DFT-r2SCAN run on Ir₅Mo (Cmmm), P = 8 GPa finished: atomic volume = 14.1 Å3/atom
DFT-PBEsol run on NiPtPdSi₃ (R3m) finished: atomic volume = 14.6 Å3/atom
r²SCAN+rVV10 run on Cu(111) (Fm3̄m)/ZrSe₃(001) (P2₁/m) interface (remark: this method failed a lab check: work of separation) finished: work of separation W_sep = 1.18 J/m²
r²SCAN+U+rVV10 run on MnBiCsCl₆ (P312) finished: formation energy = -1.58 eV/atom
r²SCAN+rVV10 run on Bi₃In₂Ca₂ (C2/m) finished: imaginary part of the interband dielectric function at 3 eV = 15, imaginary part of the interband dielectric function at 5 eV = 7.8
DFT-r2SCAN run on Pt₂Mo (Immm) finished: atomic volume = 15.1 Å3/atom; vs lab value: volume = 14.77 Å³/atom (diffraction)
DFT-PBEsol run on CaSiF6 (R-3) finished: formation energy = -3.53 eV/atom; vs lab value: CaSiF6 (tetragonal): formation enthalpy = -2824 kJ/mol (298.15 K)
DFT-r2SCAN run on GdLa₂B₁₀O₁₉ (C2) finished: mh* (∥ b) = 10 m_e, m*h,a = 38 m_e
DFT-r2SCAN run on Ni₆BP₂ (P6̄2m) finished: electron–phonon coupling constant λ = 0.15, relative contribution of the three lowest phonon branches to λ = 32 %, critical temperature for superconductivity = 0.00 K, superconducting Tc from anisotropic theory = 0.00 K, renormalized Sommerfeld coefficient γ0(1 + λep) = 5.2 mJ/(K² mol of formula units), Fermi-level density of states g(EF) summed over spin = 0.21 per eV per atom
DFT-PBEsol run on Mo₂YSi₂C (P4/mmm) finished: elastic stiffness coefficient c33 = 304.4 GPa, elastic stiffness coefficient c44 = 68.81 GPa, Drude ħω_p (rms average over x, y and z) = 3.911 eV, in-plane Drude plasma frequency = 3.965 eV, free-carrier plasma energy in the c direction = 3.802 eV, product of resistivity and electron mean free path, averaged over directions = 14.49 10⁻¹⁶ Ω m²
MACE-MPA-0+D3(BJ) (machine-learned potential) run on ordered Bi₂S₀.₅Se₁.₅Te (R3m) finished: atomic volume = 29.7 Å3/atom
r²SCAN+rVV10 run on BaLiSb (P6₃/mmc), 300 K finished: κL,a = 3.9 W m-1 K-1, lattice thermal conductivity along [010] = 3.9 W m-1 K-1, phonon thermal conductivity parallel to c = 3.5 W m-1 K-1